Calculated properties

| compound | symmetry | case | method | volume [Å³/atom] | experimental value |
|---|---|---|---|---|---|
| NiPrSb | F-43m, #216 | - | r²SCAN | 23.2 | - |
| GeBiSe3 | R-3 | - | PET-OMAD-S+D3(BJ) (machine-learned potential) | 25.0 | - |
| Cr2V | I4/mmm, #139 | - | r²SCAN | 12.8 | - |
| Au2Nb2C | P-3m1, #164 | - | r²SCAN | 15.6 | - |
| CdBa2 | I4/mmm, #139 | - | MACE-MPA-0 (machine-learned potential) | 46.8 | volume 46.23 Å³/atom (diffraction) |
| Cr2CdS4 thiospinel | - | - | GGA-PBE | 19.6 | volume 19.05 Å³/atom (diffraction) |
| (ClO2)RhF5 | P21/c | - | r2SCAN+rVV10 | 13.0 | - |
| Al2CO | P-4m2 | +2% biaxial strain in the (001) plane | PET-OMAD-S (machine-learned potential) | 11.1 | - |
| IrLaAs | I4_1md, #109 | uniaxial [100] strain of -3% | MACE-MPA-0 (machine-learned potential) | 22.1 | - |
| Zn2P2O7 | P-1 | - | r²SCAN | 11.1 | Zn2P2O7 (C2/c): volume 11.02 Å³/atom (350 K, diffraction) |
| Au4Pd5W | P4/mmm, #123 | - | r²SCAN | 15.9 | - |
| HfCaSe3 | P-1, #2 | - | GGA-PBEsol | 25.8 | - |